DFT results

At the r2SCAN level, Sc4GaSnN2 (P-6m2) shows a density of states at the Fermi energy of 0.43 per eV per atom.
According to r2SCAN, AgNa$_{2}$F$_{4}$ (P2$_{1}$/c) has an elastic constant C$_{11}$ of 66.1 GPa, an elastic constant C$_{12}$ of 27.8 GPa, an elastic constant C$_{13}$ of 35.9 GPa, an elastic constant C$_{22}$ of 67.4 GPa, an elastic constant C$_{23}$ of 36.7 GPa and an elastic constant C$_{33}$ of 90.2 GPa.
According to r2SCAN, Ta4Nb3Co6 (R-3m) has a bare plasma frequency ω$_{pl}$ of 2.06 eV, a Fermi velocity v$_{F}$ (rms) of 1.59 ×10⁵ m/s, a ρλ of 20.4 ×10⁻¹⁶ Ω m², a lowest Drude plasma frequency of 1.62 eV, a Drude plasma energy (maximum over directions) of 2.25 eV and a resistivity–mean free path product along the best axis of 17.5 ×10⁻¹⁶ Ω m².
At the r2SCAN level, MnV4S8 (P63/mmc) shows an energy above hull (E$_{hull}$) of 28 meV per atom, a cohesive energy of 4.61 eV/atom and a ρ of 3.84 g/cm^3.
According to r2SCAN, indium gallium zinc oxide (Cmcm) has a number of electrons in occupied 4s states per Ga atom of 0.5, a DOS-weighted average of E − E$_{VBM}$ over occupied Ga 4s states of -5.80 eV, a number of electrons in occupied 4p states per Ga atom of 0.8, a DOS-weighted average of E − E$_{VBM}$ over occupied Ga 4p states of -3.70 eV, a number of electrons in occupied 2p states per O atom of 5.0 and a DOS-weighted average of E − E$_{VBM}$ over occupied O 2p states of -2.64 eV.
According to r2SCAN, Al$_{2}$VLa (P-1) has an atomic volume of 20.6 Å³/atom.
When unstrained Bi2O3 (P-421c) is measured, the volume is 16.91 Å³/atom (diffraction). According to HSE06, HP-bismuth oxide (P31c) ((0001)-plane biaxial strain: -1.6%) has an atomic volume of 15.8 Å³/atom.
At the PBEsol level, a neutral Ir-on-Ga antisite in MnRuIrGa (R3m) (32-atom cell, from the pure elements) shows a defect formation enthalpy ΔH$_{f}$ of 2.46 eV.
According to r2SCAN, Si in dilute solid solution in Al$_{6}$Mn (Cmcm) (remark: it replaces Al; with a chemical potential of 0.0 eV for the replaced atom) has an E$_{sol}$ relative to the pure solute element of 0.30 eV.
According to r2SCAN, RhNiMgSc (F-43m) has a Re ε$_{r}$ at 633 nm wavelength of -7.6 and an imaginary part of the dielectric function at 633 nm of 12.
According to r2SCAN+U, monoclinic Na4CoPoO6 (P2/c, No. 13) has a magnetization M of 0.25 μ_B/atom.
At the r2SCAN level, CoTcCsP$_{2}$ (I-4m2) shows an E$_{f}$ of -0.59 eV/atom.
At the r2SCAN+rVV10 with HSE06 band edges level, C2/c BiO2(100) on Pbcn Rh2O3(100) shows a valence band step from the substrate to the film of -1.09 eV and a conduction band step from the substrate to the film of -1.35 eV.
At the r2SCAN+rVV10 level, the (110) surface of RbAsCl6 (F-43m) shows an E$_{vac}$ − E$_{VBM}$ of 7.41 eV.
At the HSE06 level, aluminum incorporated on the silicon sublattice (Al$_{Si}$) in CdCu$_{2}$SiSe$_{2}$S$_{2}$ (C2) shows a trap level E$_{t}$ − E$_{v}$ (0/-) of 0.10 eV and a trap depth E$_{c}$ − E$_{t}$ (0/-) of 1.77 eV.
At the r2SCAN+rVV10 level, barium titanium sulfide (P2$_{1}$/m) shows a DOS effective mass m$_{d}$* of the conduction band of 2.3 m0, a CB effective density of states at 300 K of 8.9e+19 per cm³, an energy separation between the two lowest conduction bands of 0.54 eV, an effective hole mass of 0.78 m0, a hole DOS effective mass of 1.5 m0 and an effective density of states for holes at T = 300 K of 4.6e+19 per cm³.
At the r2SCAN+rVV10 with HSE06 band edges level, red lead (110) (Pbam) on a palladium thiophosphate (0001) (P-3m1) substrate shows a valence band step from the substrate to the film of 1.27 eV and a conduction band step from the substrate to the film of 0.49 eV.
At the r2SCAN level, K$_{2}$Mg(H$_{2}$P$_{2}$O$_{7}$)$_{2}$·2H$_{2}$O (P-1) (temp. 300 K) shows a phonon frequency at which cumulative κ$_{lat}$ reaches 50% of the total of 44 1/cm.
At the r2SCAN level, GaPt$_{2}$Mg$_{3}$Y$_{3}$ (P-62m) shows a bare conduction-electron plasma energy E$_{p}$ of 3.78 eV, an unscreened plasma energy (minimum over polarisation directions) of 2.53 eV, a lowest volume plasmon energy E$_{p}$ of 13.07 eV, a LSPR quality factor −ε′/ε″ (λ = 633 nm) of 0.30, an opaque-surface solar absorptance α$_{sol}$ of 38 % and a visible light transmittance of a 10 nm film of 25 %.
At the r2SCAN level, Pt$_{3}$Ge$_{4}$ (R-3m) shows an elastic constant C$_{11}$ of 187 GPa, an elastic constant C$_{12}$ of 136 GPa, an elastic constant C$_{13}$ of 97.2 GPa, an elastic constant C$_{33}$ of 291 GPa, an elastic constant C$_{44}$ of 16.2 GPa and an elastic constant C$_{14}$ of -4.5 GPa.
According to r2SCAN, CdZnSeTe (P3m1) (-4.5% biaxial strain in the (0001) plane) has a lowest zone-center optical phonon frequency (negative if imaginary) of 20.51 1/cm.
According to r2SCAN, In$_{2}$Au$_{2}$CaBa (P-3m1) (remark: metallic, and in good metals electrons carry most of the heat) has a ratio of bulk modulus to shear modulus of 3.06, a v$_{l}$ of 2.94 km/s, a transverse sound velocity of 1.40 km/s, an average sound velocity of 1.58 km/s, a Debye temperature of 156 K and a lower limit of lattice thermal conductivity of 0.35 W/m·K.
At the r2SCAN+rVV10 level, Ba$_{4}$As$_{2}$O(001) (I4/mmm)/Zr$_{3}$GeO$_{8}$(001) (I-42m) shows an ideal work of separation of 0.71 J m-2, a shortest nearest-neighbor distance across the interface of 2.67 Å and an interface dipole Δ of -1.23 eV.
At the r2SCAN level, the MgRh/germanium(111) metal-semiconductor junction shows an interfacial energy of -0.21 J m-2.
According to GFN1-xTB (tight binding), ordered AlP$_{0.8}$As$_{0.2}$ (I-4m2) has a lowest zone-center optical phonon frequency (negative if imaginary) of 70.40 1/cm.
At the r2SCAN shifted to the HSE06 gap level, CoMg$_{2}$H$_{4}$ (Cmcm) shows a n(0) of 2.69, an electronic contribution to the dielectric constant of 7.24, a n(589 nm) of 3.32, a zero-frequency electronic birefringence Δn(0) of 0.467, a birefringence at 589 nm of 0.781 and an energy at which direct absorption first reaches 1 per micrometre of 1.75 eV.
In the lab, Fe3C (cementite, Pnma) shows a saturation moment per atom of 1.2 μB (291 K, average per Fe atom at 18 C). According to OFR2, iron carbide (R-3c) (moments aligned in the same direction) has a magnetization M of 1.54 μ_B/atom.
At the HSE06 level, ScNb2Mn3 (P4/mmm) (remark: doubtful: the run may have ended in a false, metastable or unconverged electronic or spin state) shows a DOS within ~0.2 eV of E$_{F}$ of 0.448 states/eV per atom, a spin polarization near E$_{F}$ of -42.81 % and a maximum local spin moment of 4.105 μB.
According to r2SCAN+rVV10, Ba$_{2}$BS$_{6}$ (P2$_{1}$/c) has an E$_{f}$ of -1.32 eV/atom.
According to r2SCAN, SnPt$_{6}$La$_{2}$ (C2/m) has an EFG V$_{zz}$ (La) of 4.01 ×10²¹ V/m², an EFG asymmetry (La) of 0.37, a magnitude of the La quadrupole coupling constant of 20.0 MHz, a highest NQR transition frequency for La of 4.22 MHz, an EFG V$_{zz}$ (Sn) of -11.7 ×10²¹ V/m² and an EFG asymmetry (Sn) of 0.13.
According to r2SCAN, RhPtF$_{6}$ (C2) has an energy above hull (E$_{hull}$) of 37 meV per atom, a cohesive energy of 3.59 eV/atom, a ρ of 7.01 g/cm^3 and a spin-orbit-corrected formation energy per atom of -1.555 eV/atom.
At the MGGAC level, CoTa$_{4}$Si (I422) shows a DOS within ~0.4 eV of E$_{F}$ of 0.789 states/eV per atom.